Be2NiAl2GeO8(10-1) surface in P21/c
functional: r2SCAN+U
surface ionization potential (IP): 6.53 eV

intermetallic PrCuIn in P-62m
functional: DFT (r2SCAN)
Pr phonon band center: 95 1/cm
Cu phonon band center: 118 1/cm
In phonon band center: 105 1/cm

Sc2VO5 in Pna21
functional: r2SCAN+U
magnetic moment: 0.12 μB/atom

intermetallic Sr4Pd4Al in P42/n
functional: DFT (r2SCAN)
CIELAB lightness: 77
a* value: 4
CIE b*: 10
CIELAB chroma C*: 11

ScB2C in Pbam
functional: DFT (r2SCAN)
CIELAB lightness: 66
a* value: 2
CIE b*: 7
CIELAB chroma C*: 7

intermetallic PtCuGa4 in P4/mmm
functional: DFT (r2SCAN)
avg. Bader vol. (Pt): 23.4 Å3
avg. Bader vol. (Cu): 15.3 Å3
avg. Bader vol. (Ga): 15.4 Å3

intermetallic TiPt8(211) surface in I4/mmm
functional: DFT (r2SCAN)
specific surface energy: 2.15 J/m²

interstitial F atom at the interface between C54-TiSi2(010) and the Si(001) substrate, 1.35×10¹⁴ per cm²
functional: DFT (r2SCAN)
remark: another sort of site lies lower; the contact is strongly strained; an idealized interface; this method failed its lab check
interstitial site energy in the bulk-like region of Si, referenced to the main interfacial site: 1.57 eV
energy at an interstitial site in the interface with respect to the main interfacial site: 0.00 eV
ΔE_site (Ti-substitutional, at interface, main interface site = 0): -0.54 eV
energy required to move the impurity from the main interface site to a substitutional Si site in bulk C54-TiSi2: 2.17 eV
interstitial site energy in the bulk-like region of C54-TiSi2 with respect to the main interface site: 2.14 eV

ordered Ta3Ga0.5Al0.5 in R-3
functional: DFT (r2SCAN)
CIELAB lightness: 81
a* value: -3
CIE b*: 4
CIELAB chroma C*: 5

BaCu2SnGe in P4/nmm
functional: DFT (r2SCAN)
V/N: 21.6 Å3/atom

AgCd2InSe4 in I-42m, Se vacancy
functional: DD-RSH-CAM
remark: further charges may be stable
E(2+/0) - E_VBM: 0.95 eV
E_CBM - E(2+/0): 0.69 eV

strontium zinc platinum oxide Sr3ZnPtO6 in R-3c
functional: DFT (r2SCAN)
average atomic volume at 300 K: 13.81 Å3/atom
density at 300 K: 6.77 g/cm^3
bulk modulus without zero-point or thermal effects: 121 GPa
bulk modulus B at 0 K: 118 GPa
measured: volume = 13.65 Å³/atom (293 K, diffraction)

lanthanum vanadium oxide LaVO4 in P4/nbm, p-type conduction
functional: HSE06 + spin-orbit coupling
thermoelectric power (TEP) at 600 K with doping of 1e+18 per cubic centimetre: 839 uV/K
thermoelectric power (TEP) at 600 K with doping of 1e+19 per cubic centimetre: 640 uV/K
thermoelectric power (TEP) at 600 K with doping of 1e+20 per cubic centimetre: 442 uV/K
thermoelectric power (TEP) at 600 K with doping of 1e+21 per cubic centimetre: 246 uV/K

KC4O2F2 in P2/c
functional: r2SCAN shifted to the HSE06 gap
refractive index at 589 nm at 18° to the c axis: 1.53
principal refractive index at 589 nm (40° from a): 1.66
index of refraction along b at a wavelength of 589 nm: 1.70

In3YSb2Te6 in Cm
functional: MACE-MPA-0 (machine-learned potential)
V/N: 34.7 Å3/atom

ordered Ga0.2Al0.8P0.2Sb0.8 in R3m, +3% biaxial strain in the (0001) plane, other dimensions held
functional: MACE-MPA-0 (machine-learned potential)
lowest ω_opt(Γ) (< 0 if imaginary): 37.30 1/cm